P2_12_12_1 Ag2GeO3(001) deposited on Pm-3m SrTiO3(110) / r²SCAN+rVV10 / work of separation W_sep 1.47 J/m² / smallest cross-interface atomic separation 1.73 Å / interfacial dipole -0.519 eV
BaTeF6 (space group Fdd2) / r²SCAN + spin-orbit coupling / spin-splitting energy ΔE (VB) 8 meV / spin-orbit-induced spin splitting in the conduction band 180 meV / k-linear conduction-band spin-splitting coefficient 0.53 eV Å
corundum-type Mg4Ta2O9 / a hybrid's calculation of manganese's light (HSE06 ΔSCF on r²SCAN+U's structure, scaled to measurement) / Mn²⁺ emission energy 1.65 eV
Cs2PaNp3O12 (space group P-1) / r²SCAN+U / magnetic polarization J 0.066 T
NbCuSi2 (space group P4/nmm) / r2SCAN meta-GGA / superconducting T_c for a Coulomb pseudopotential of 0.10 0.00 K / superconducting T_c for a Coulomb pseudopotential of 0.16 0.00 K
rutile SnO2 (space group P42/mnm), Ga on Sn's site next to Zn on Sn's site / HSE06 hybrid DFT (remark: shallow levels aren't counted) / lowest stable charge state -3 e
(001)-oriented ordered AgIn0.5Ga0.5Te2 surface (space group I-42m), top layer half a layer of Ag, then 2 Te / r²SCAN+rVV10 / perpendicular relaxation of the outermost silver atoms away from the slab's central plane -1.31 Å
(11-20)-oriented Ba2SrAg surface (space group R3m), 6.8 Å film / HISS / electron work function 2.46 eV
wolframite-type scandium orthotantalate, O self-interstitial / r²SCAN with HSE06 band edges / triple donor level (3+/2+) below E_c 5.26 eV / double donor level (2+/+) above E_v 0.79 eV / double donor level (2+/+) below E_c 5.01 eV / donor level (+/0) above E_v 1.13 eV / donor ionization energy (+/0) 4.68 eV
calcium monoaluminate (space group P2_1/m), O-site Ge (site 2 of 4), 1 in 32 / DFT-LDA / calculated occupied-unoccupied gap 1.484 eV
Ti5Ta5Nb2 (space group P-1) / r2SCAN meta-GGA / second-order elastic constant C44 46.5 GPa / second-order elastic constant C55 33.8 GPa / second-order elastic constant C66 41.3 GPa / second-order elastic constant C14 4.6 GPa / second-order elastic constant C15 -4.1 GPa / second-order elastic constant C16 2.9 GPa
SrPdPt2O6 (space group Cmmm) / r2SCAN meta-GGA / nearest-neighbour bond length d(Pt–O) 2.00 Å / nearest-neighbour bond length d(Pd–O) 2.03 Å / nearest-neighbour bond length d(Sr–O) 2.42 Å
lithium superoxide (space group Pbca) / r2SCAN meta-GGA / E(VB) − E(VB−1) in the spin channel of the valence-band maximum 0.42 eV
Sc4InSiC2 (space group P-6m2) / r2SCAN meta-GGA / EFG V_zz (C) 0.50 ×10²¹ V/m² / C quadrupolar asymmetry parameter η_Q 0.00
Sc2MnS4 (space group Fd-3m), neutral Mn on the Sc site, 28-atom cell, from the pure elements / MACE-MPA-0 (machine-learned potential) (remark: not the ground state) / defect formation energy 3.54 eV
CoAl2 (space group P4/mmm) / SG4 / DOS within ~0.4 eV of E_F 0.454 states/eV per atom / arithmetic mean of the Voigt and Reuss shear moduli 79.61 GPa / modulus of elasticity (Hill average) 199.0 GPa / maximum phonon frequency at Γ (simulation cell) 421.9 1/cm / ν (Hill average) 0.250 / speed of sound (longitudinal, polycrystalline) 7.455 km s⁻¹